Calculated properties

Compound, Symmetry, Case, Method, Remark, Result, measured
K3SeF, "Pm-3m, #221", -, r²SCAN+rVV10, -, energy above hull 0.0 meV/atom; cohesive energy 3.25 eV/atom; density 2.77 g/cm³, -
Sc3GeS2, "Immm, #71", -, r2SCAN meta-GGA, -, rms displacement along one axis at 0 K (Sc) 0.046 Å; rms displacement along one axis at 0 K (Ge) 0.038 Å; rms displacement along one axis at 0 K (S) 0.048 Å, -
monoclinic HfO2, P21/c, N on O's site next to interstitial Cu, HSE06 hybrid DFT, the host may rearrange around N_O–Cu_i(-2), binding energy (positive if they attract) (N_O(-1) + Cu_i(-1) → N_O–Cu_i(-2)) 0.11 eV, -
Ag6Si2O7, "P2/c, #13", uniaxial strain ε = +1.5% along [010], GW (G0W0@PBEsol), -, calculated smallest direct gap 1.405 eV; median energy of the optical transitions 6.842 eV, -
Sc2CF2, "R-3m, #166", -, rVV10, -, mean electron effective mass 0.67 electron masses, -
Ti5Si3, "I4/mcm, #140", "neutral B interstitial defect, calculated in a cell of 32 atoms", DFT (PBEsol), -, density of states within about 0.4 eV of the Fermi level 0.947 states/eV per atom, -
TaTe4, "P4/mcc, #124", hole carriers, r²SCAN + spin-orbit coupling, "The undoped crystal's own electrons and holes change the coefficient by 10 μV/K or more up to 10²¹ per cm³ at 300 K, up to 10²¹ at 600 K and up to 10²¹ at 900 K, and the second set's often at heavier doping and lower temperature too. Those values, of which some even have their sign reversed, hang on the overlap, and on giving electrons and holes the same relaxation time. r2SCAN can close a real gap. HSE06 gives these bands no gap", Seebeck coefficient at 600 K (doping 1e+18 per cm³) -11 μV/K; Seebeck coefficient at 600 K (doping 1e+19 per cm³) -11 μV/K; Seebeck coefficient at 600 K (doping 1e+20 per cm³) -11 μV/K; Seebeck coefficient at 600 K (doping 1e+21 per cm³) -13 μV/K, -
amorphous alumina–RuY interface, -, -, r²SCAN with HSE06 band edges, a learned potential made the glass; doubtful, hole barrier 5.07 eV, -
C3Se8, "P-1, #2", 2 GPa, DFT-LDA, -, calculated band gap 0.78 eV, -
GeB2Se5, "Pmmn, #59", -, r²SCAN+rVV10, -, formation energy -0.19 eV per atom, -
β-MoB, "Cmcm, #63", biaxially strained by +0.8% in the (001) plane, r2SCAN meta-GGA, -, lattice constant a 3.171 Å; lattice constant b 8.565 Å; lattice constant c 3.066 Å; density 8.517 g/cm³; mean distance to the nearest neighbour 2.081 Å; shortest distance from B to its first shell of neighbours 1.841 Å, "MoB (Cmcm): a = 3.142, b = 8.496, c = 3.072 Å (on the paper's own axes); unstrained MoB (β, orthorhombic, Cmcm): density 8.5 g/cm³"
Cr2CoIr, "I4/mmm, #139", -, r2SCAN meta-GGA, -, quadrupole coupling size (Co) 42.8 MHz; highest NQR line (Co) 8.80 MHz, -
TiRh2, "Pnma, #62", -, r2SCAN meta-GGA, -, permittivity at 633 nm (ε1) 8.6; permittivity at 633 nm (ε2) 29, -
In2Ga2AlAs5, "I-4m2, #119", biaxially strained by -1.6% in the (001) plane, vdW-DF3-opt1, doubtful: the gap is so narrow that the bands may be crossed or inverted, calculated band gap 0.11 eV, -
GdPuMn2As2O2, "P4mm, #99", -, r2SCAN meta-GGA, -, states at the Fermi level 0.16 per eV per atom, -
KLuPo2, "P63/mmc, #194", -, PET-MAD-S 1.6 (machine-learned potential), -, formation energy -1.30 eV per atom, -
Ca4Pd3Ag2, C2/m, -, r2SCAN meta-GGA, -, nearest neighbours (Pd–Pd) 2.68 Å; nearest neighbours (Pd–Ag) 2.83 Å; nearest neighbours (Ca–Pd) 2.91 Å, -
LiScAlBiO6, "R3, #146", "+3% strain along the [1-100] axis, no transverse cell relaxation", HSE06 hybrid DFT, -, calculated band gap 2.63 eV, -
Sc3SnB, "Pm-3m, #221", -, r²SCAN + spin-orbit coupling, "The undoped crystal's own electrons and holes change the coefficient by 10 μV/K or more up to 10²¹ per cm³ at 300 K, up to 10²¹ at 600 K and up to 10²¹ at 900 K, and the second set's often at heavier doping and lower temperature too. Those values hang on the overlap, and on giving electrons and holes the same relaxation time. r2SCAN can close a real gap. HSE06 gives these bands no gap", undoped conductivity over relaxation time (300 K) 47 ×10¹⁸ per Ω m s; undoped conductivity over relaxation time (600 K) 52 ×10¹⁸ per Ω m s; undoped conductivity over relaxation time (900 K) 59 ×10¹⁸ per Ω m s, -
amorphous Co79Zr13Si8, -, -, r2SCAN meta-GGA, a learned potential made the glass; this method failed its lab check, vibrational thermal conductivity at 300 K 0.82 W/(m K), -
In replacing Si at the interface between C49-TiSi2(010) and Si(001), -, at a coverage of 1.69 × 10¹⁴ atoms cm⁻², r2SCAN meta-GGA, a nearly equal site gives another shift; the contact is strongly strained; an idealized interface; this method failed its lab check, segregation energy (from the interior of Si) -1.11 eV; segregation energy (from the interior of C49-TiSi2) -1.49 eV; partition energy (inside C49-TiSi2 less inside Si) 0.37 eV, -
C33H24N4, "P1, #1", -, r²SCAN+rVV10, -, mean Bader charge (C) 0.11 e; mean Bader charge (H) 0.06 e; mean Bader charge (N) -1.28 e, -
Ce3Al, Pm-3m, -, r2SCAN meta-GGA, -, permittivity at 633 nm (ε1) -11; permittivity at 633 nm (ε2) 30, -
LaBiS3, P21/m, electrons, HSE06 + spin-orbit coupling, -, Seebeck coefficient at 900 K (doping 1e+18 per cm³) -590 μV/K; Seebeck coefficient at 900 K (doping 1e+19 per cm³) -394 μV/K; Seebeck coefficient at 900 K (doping 1e+20 per cm³) -208 μV/K; Seebeck coefficient at 900 K (doping 1e+21 per cm³) -61 μV/K, -